ZnBiSb (I4/mmm) (spin polarization neglected) was studied in r²SCAN+rVV10, where its V/N equals 29 Å3/atom.
C38H22 (P2_1/c) was studied in HSE06+D3(BJ) (remark: doubtful: the cell isn't fully relaxed), where its V/N equals 10 Å3/atom. Experimentally, it has a volume of 10.64 Å³/atom (173 K, diffraction).
TiSiO4 (I-4) was studied in rigid-ion Morse (force field), where its lowest zone-centre optic mode frequency (negative when imaginary) equals 80.28 cm-1.
CaRuAsF (P4/nmm) was studied in HSE06, where its computed energy band gap equals 0.0 eV.
Within BEEF-vdW, TaMo3Se7Te (P3m1) is found to have a V/N of 23 Å3/atom.
Within r2SCAN, YNiRuGa2 (I-4m2) is found to have an imaginary part of the interband dielectric function at 3 eV of 9.5 and an imaginary part of the interband dielectric function at 5 eV of 6.1.
A 2D form of AgCrO3F (C2/m) (2 monolayers) was studied in PET-OMat-S+D3(BJ) (machine-learned potential), where its cleaving energy equals 0.6 J/m2.
Co2ZrSi2 (Fmmm) was studied in LDA, where its DOS within ~0.4 eV of E_F equals 0.600 states/eV per atom.
Electrons in the conduction band of Ba3(BO3)P (P6_3/mmc) was studied in r²SCAN + SOC, where its Seebeck coefficient (1e+18 cm⁻³ doping, 300 K) equals -561 μV K⁻¹, its Seebeck coefficient (1e+19 cm⁻³ doping, 300 K) equals -364 μV K⁻¹, its Seebeck coefficient (1e+20 cm⁻³ doping, 300 K) equals -176 μV K⁻¹ and its Seebeck coefficient (1e+21 cm⁻³ doping, 300 K) equals -62 μV K⁻¹.
Within r²SCAN+U, Cu2NiTi3(PO4)6 (P1) is found to have a nickel electric field gradient (V_zz) of 1.38 ×10²¹ V/m², a η of the EFG at Ni of 0.74, a Ni quadrupolar coupling magnitude of 5.40 MHz and a highest-frequency Ni NQR line of 2.94 MHz.
Within r²SCAN+U, Na3Cr2VO6 (C2/m) is found to have a local magnetic moment on Cr of 2.44 Bohr magnetons and a local magnetic moment on V of -1.51 Bohr magnetons.
CaLa2IrO6 (C2/m) was studied in r2SCAN, where its magnetic moment equals 0.0 Bohr magnetons per atom.